Q: What unit-cell volume has been measured for MoP2O7 (Pa-3, 40 atoms per cell, diffraction)?
A: 501.3 Å³, or 12.53 Å³ per atom.

Q: What unit-cell volume has been measured for NbSe2Cl2 (P-1, Z = 2, diffraction)?
A: 236.8 Å³, or 23.68 Å³ per atom.

Q: What unit-cell volume has been measured for Cr23C6 (cubic, Fm-3m, 116 atoms per cell, reaction layer in SiC/Cr diffusion bond, X-ray diffraction)?
A: 1199 Å³, or 10.34 Å³ per atom.

Q: What unit-cell volume has been measured for CdLu (CsCl type, Pm-3m, Z = 1, 298 K)?
A: 48.23 Å³, or 24.11 Å³ per atom.

Task: give the experimental result for LiFe5O8 (P4332, 56 atoms per cell, diffraction).
Answer: unit-cell volume 578 Å³, or 10.32 Å³ per atom

Task: give the experimental result for Fe2Lu (C15 Cu2Mg type, Fd-3m, 24 atoms per cell).
Answer: unit-cell volume 376.7 Å³, or 15.69 Å³ per atom

Q: What unit-cell volume has been measured for Na2BeSiO4 (Pca21, 64 atoms per cell, diffraction)?
A: 672.9 Å³, or 10.51 Å³ per atom.

Q: What unit-cell volume has been measured for GeH10C6I4N2 (Pca21, 92 atoms per cell, 150 K, diffraction)?
A: 1490 Å³, or 16.19 Å³ per atom.

Task: give the experimental result for Mn3Si2Te6 (P-31c, Z = 2, 300 K, powder XRD).
Answer: unit-cell volume 610.2 Å³, or 27.74 Å³ per atom

Task: give the experimental result for MnNi6O8 (Fm-3m, Z = 4, diffraction).
Answer: unit-cell volume 575.9 Å³, or 9.60 Å³ per atom

Q: What unit-cell volume has been measured for Y2Ti2O7 (Fd-3m, 88 atoms per cell, 303 K, powder XRD)?
A: 1030 Å³, or 11.70 Å³ per atom.

Q: What unit-cell volume has been measured for K2TiSi3O9 (R3, hexagonal axes, Z = 6, diffraction)?
A: 1288 Å³, or 14.32 Å³ per atom.

Task: give the experimental result for TaSi2 (P6422, Z = 3, diffraction).
Answer: unit-cell volume 130.2 Å³, or 14.47 Å³ per atom

Task: give the experimental result for K3Bi (Na3As type, P63/mmc, Z = 2).
Answer: unit-cell volume 361.4 Å³, or 45.17 Å³ per atom

Task: give the experimental result for ZnFe2O4 (Fd-3m, 56 atoms per cell, diffraction).
Answer: unit-cell volume 582.2 Å³, or 10.40 Å³ per atom

Task: give the experimental result for Li2MnF5 (C2/c, 32 atoms per cell, diffraction).
Answer: unit-cell volume 339.9 Å³, or 10.62 Å³ per atom

Task: give the experimental result for BaMnO3 (β, hexagonal, P63/mmc, 20 atoms per cell, X-ray diffraction).
Answer: unit-cell volume 260.9 Å³, or 13.05 Å³ per atom

Q: What unit-cell volume has been measured for Dy2Tl (P63/mmc, 6 atoms per cell, diffraction)?
A: 161.9 Å³, or 26.98 Å³ per atom.

Task: give the experimental result for H5C4SBrN2 (Pca21, Z = 4, 293 K, diffraction).
Answer: unit-cell volume 685.3 Å³, or 13.18 Å³ per atom

Q: What unit-cell volume has been measured for YbAs (NaCl type, Fm-3m, 8 atoms per cell)?
A: 185 Å³, or 23.12 Å³ per atom.

Task: give the experimental result for GdCo5 (CaCu5 type, P6/mmm, 6 atoms per cell).
Answer: unit-cell volume 85.27 Å³, or 14.21 Å³ per atom

Q: What unit-cell volume has been measured for BeO (wurtzite, P63mc, 4 atoms per cell)?
A: 27.61 Å³, or 6.90 Å³ per atom.

Task: give the experimental result for ErSnPd2 (Fm-3m, Z = 4, diffraction).
Answer: unit-cell volume 298.7 Å³, or 18.67 Å³ per atom

Q: What unit-cell volume has been measured for SnAs (rock-salt, Fm-3m, 8 atoms per cell)?
A: 187.1 Å³, or 23.39 Å³ per atom.